Calculated properties

compound & symmetry & case & functional & remark & result & observed \\
\hline
Sr2Zr7O16 & R-3 & Cl on O's site, site 18f at 0.01 0.28 0.96 & r²SCAN with HSE06 band edges & - & unpaired electron number in the q = +1 state 0.00; unpaired electron number in the q = 0 state 1; unpaired electron number in the q = -1 state 0.00 & - \\
amorphous Si40Al30P30 oxide & - & - & r²SCAN+rVV10 & a learned potential made the glass; this method failed its lab check; its conductivities tend to be low & Allen–Feldman (AF) thermal conductivity at T = 300 K 0.892 W m-1 K-1; thermal diffusivity (300 K) 0.488 mm²/s & - \\
Ca2ZnBi2 & Cmc21 & - & r²SCAN+rVV10 & - & bulk modulus K 36 GPa & - \\
La4NiIr2 & C2/m & - & r2SCAN & - & elastic shear modulus 14.6 GPa; Young's modulus E 40.1 GPa; Poisson's ratio ν 0.37; theoretical density 8.42 g/cm^3; B 51.3 GPa; universal anisotropic index 0.60 & - \\
orthorhombic LuAlO3 & - & - & Boltzmann equation in r²SCAN & - & fraction of the phonon thermal conductivity carried by interband tunneling at 300 K (r2SCAN BTE) 4.63 %; anisotropy factor κ_lat(max)/κ_lat(min) at T = 300 K from the BTE with the r2SCAN meta-GGA 1.11; lattice thermal conductivity along the least conductive direction at 300 K (BTE, r2SCAN) 10.37 W m-1 K-1; average phonon linewidth-to-frequency ratio at 300 K from the Boltzmann transport equation with r2SCAN 1.39 %; isotropic average of the lattice thermal conductivity at 300 K at the r2SCAN level 11.1 W m-1 K-1 & thermal conductivity 11 W/(m K) (perovskite, single crystal, 298 K, undoped, approximate average of literature data) \\
NbO2I & Pnma & - & r²SCAN+D4 & - & average volume per atom 19.6 Å3/atom & - \\
wurtzite ZnO & P63mc & Ga on Zn's site next to In on Zn's site & HSE06 & - & total magnetic moment in charge state +2 0 μ_B & - \\
Na4SnO3 & Cc & - & r2SCAN & signs depend on the cell's orientation & piezoelectric coefficient e31 0.04 C m⁻²; piezoelectric coefficient e32 -0.01 C m⁻²; piezoelectric coefficient e33 0.11 C m⁻²; piezoelectric coefficient e35 -0.25 C m⁻² & - \\
Ti2AgSn & P4/mmm & - & r2SCAN & - & magnetization M 0.00 μB/atom & - \\
MgHfWO6 & P42nm & - & r²SCAN shifted to the HSE06 gap & - & direct absorption onset at α = 1 μm⁻¹ 4.44 eV; theoretical absorption onset relative to the band gap 0.47 eV; direct absorption onset at α = 10 μm⁻¹ 4.52 eV; α at 589 nm (direct transitions only) 0.00 per μm; ideal solar cell efficiency for a 0.5 μm thick absorber with direct absorption only 0.0 % & - \\
InAl3GaP3As2 & Cm & - & HSE06 & - & average volume per atom 22.4 Å3/atom & - \\
open-framework Si (Si24) & Cmcm & Cu interstitial, Δμ at the growth limit of lowest defect ΔHf & r²SCAN with HSE06 band edges & - & formation energy at the VBM for charge state +1 0.58 eV; formation energy at the VBM for charge state 0 1.58 eV; formation energy at the VBM for charge state -1 2.97 eV & - \\
Sr3Ag4In4 & Immm & - & r2SCAN & - & bandwidth of hyperbolic dispersion 0.00 eV; mean ε2 over 800–2500 nm (interband only, no Drude term) 35 & - \\
PuNi3-type YNi3 & - & - & r2SCAN & - & maximum magnetic moment on an individual atom 0.38 μ_B; magnetic polarization J 0.14 T; modulus of the electron spin polarization P(EF) 36 %; E(lowest non-FM order) − E(FM) 4 meV per magnetic atom & ordered moment 0.065 μB (for Ni, neutron diffraction), saturation moment per atom 0.04 μB \\
Rb2ZrBr6 & Fm-3m & - & r2SCAN & doubtful & hole effective mass (harmonic mean over directions) 1.233 m₀ & - \\
Sc5Ir2Ga5 & Immm & - & r2SCAN & - & scandium 3d occupation number per atom 1.8; normalized first moment of the occupied Sc 3d projected density of states about EF -1.89 eV; iridium 5d occupation number per atom 8.0; normalized first moment of the occupied Ir 5d projected density of states about EF -3.20 eV; gallium 4s occupation number per atom 1.2; normalized first moment of the occupied Ga 4s projected density of states about EF -7.01 eV & - \\
PdPtS2 & Pmmm & - & r2SCAN & - & unit cell dimension a 3.497 Å; cell length b 3.498 Å; c 6.141 Å; theoretical density 8.084 g/cm^3; mean nearest-neighbour (NN) spacing 2.322 Å & - \\
ordered WSe0.5S1.5 & P-6m2 & - & r²SCAN+rVV10 & - & elastic shear modulus 42.0 GPa; Young's modulus E 102 GPa; Poisson's ratio ν 0.21; theoretical density 8.03 g/cm^3; B 40.7 GPa; universal anisotropic index 5.8 & - \\
α-PbO2-type GeO2 & - & C at the O position & r²SCAN with HSE06 band edges & further charges may be stable & unpaired electron number in the q = +4 state 0.00; unpaired electron number in the q = +2 state 0.00; unpaired electron number in the q = +1 state 1; unpaired electron number in the q = 0 state 0.00; unpaired electron number in the q = -1 state 1 & - \\
Ag3AuSe2 & R32 & - & r2SCAN & - & hull distance 34 meV/atom; energy of cohesion 2.96 eV atom⁻¹; theoretical density 8.42 g/cm^3; formation energy E_f calculated with spin–orbit coupling (SOC) -0.107 eV atom⁻¹ & Ag3AuSe2 (I4132): formation enthalpy -77 kJ/mol (at 298 K, by galvanic cell measurements); Ag3AuSe2 (fischesserite, I4132): density 9.1 g/cm³ (X-ray density) \\
ordered Ga0.2Al0.8P & Imm2 & Al vacancy, crystallographic site 4d, (x, y, z) = (0, 0.4, 0) & r²SCAN with HSE06 band edges & further charges may be stable & free-to-bound emission linewidth at 300 K (electron capture in charge state +3) 0.32 eV & - \\
Mg3Au2Ga & P4/mmm & - & r2SCAN & - & average QTAIM atomic volume of Mg 5.9 Å3; average QTAIM atomic volume of Au 30.3 Å3; average QTAIM atomic volume of Ga 28.9 Å3 & - \\
hexagonal La2O3 & P-3m1 & vacancy-H pair (V_La–H_i) & r2SCAN & - & trap level Et − Ev (4−/2−) 3.36 eV & - \\
LaRu2SiAs & I4mm & - & r2SCAN & - & ΔEf -0.94 eV atom⁻¹ & - \\
BaAu2Ga2 & P4/nmm & - & PBEsol & - & ΔEf -0.60 eV atom⁻¹ & - \\
Heusler Co2MnGa & Fm-3m & Pt at the Co position, on 1 of 16 sublattice sites & PET-OMat-S (machine-learned potential) & - & substitution energy E_sub -0.49 eV & - \\
Cd4P2I3 & Pbca & - & B3LYP & - & theoretical minimum direct energy gap 2.36 eV & - \\
CuSO4·5H2O & P-1 & - & r²SCAN+U+rVV10 & - & mean Bader charge on copper atoms 1.37 e; mean Bader charge on hydrogen atoms 0.65 e; mean Bader charge on sulfur atoms 4.06 e; mean Bader charge on oxygen atoms -1.32 e & - \\
AgCNH2S2 & I-42d & - & r2SCAN & - & wavenumber of the highest-lying longitudinal polar phonon 3457 1/cm & - \\
NOClF4 & I4cm & - & r²SCAN+rVV10 & - & bulk/shear modulus ratio 3.41; longitudinal sound velocity vL 3.82 km s⁻¹; transverse acoustic velocity 1.76 km s⁻¹; average elastic wave velocity vm 1.98 km s⁻¹; Debye temp. 246 K; κ_min 0.71 W m-1 K-1 & - \\
ScSbSe3 & P21/m & Te at the Sb position, Δμ at the growth limit of lowest defect ΔHf & r²SCAN+rVV10 with HSE06 band edges & - & formation energy at the VBM for charge state +1 0.43 eV; formation energy at the VBM for charge state 0 0.66 eV; formation energy at the VBM for charge state -1 0.96 eV & - \\
C12H12CuN8 & P-1 & - & HSE06 & - & maximum absolute site-projected moment within Cu spheres 0.68 μ_B & - \\